Calculated properties

Compound  Symmetry  Case  expt.  Method  Result
Al  Fm-3m  at 15 GPa  Al (Fm-3m) at ambient pressure: volume 16.41 Å³/atom (diffraction)  DFT-r2SCAN  V/N 14.1 Å³ per atom
wurtzite magnesium selenide  P6_3mc  (0001)-plane biaxial strain: +2%, cell clamped out of plane  -  DFT-PBE  m_h* (harmonic average over directions) 0.490 mₑ; strain energy 7.350 meV/atom; mean in-plane stress σ_∥ (positive = tensile) 1.944 GPa
orthorhombic FeS5Sn2  C222_1  -  -  DFT-r2SCAN  mass density 3.76 g/cc; energy above the convex hull of competing phases 78 meV/atom; E_coh 3.67 eV/atom
iron(II) bromide (FeBr2)  -  2D sheet, parallel-stacked bilayer, Br on top of Fe  -  r2SCAN+rVV10  DOS within ~0.2 eV of E_F 0.840 states/eV per atom; spin polarisation in the vicinity of the Fermi level -100 %; highest spin moment of any atom 3.579 Bohr magnetons; interlayer binding energy of the bilayer 0.209 J/m2
Lu2Co3OsSi4  P-4m2  -  -  DFT-r2SCAN  magnetic moment per atom 0.00 μB per atom
tetragonal BaN5Sr2Ti2  I4/mmm  -  -  DFT-r2SCAN  mass density 4.91 g/cc; energy above the convex hull of competing phases 112 meV/atom; E_coh 5.21 eV/atom; D(E_F) 0.18 per eV per atom
tetragonal IPdTe  P4_2/mmc  -  -  DFT-r2SCAN  mass density 6.56 g/cc; energy above the convex hull of competing phases -30 meV/atom; E_coh 2.90 eV/atom; D(E_F) 0.27 per eV per atom
trigonal CaCs2Te2  P-3m1  -  -  DD-RSH-CAM with spin-orbit coupling  computed difference between the lowest direct and fundamental band gaps (E_dir − E_g) in DD-RSH-CAM 0.10 eV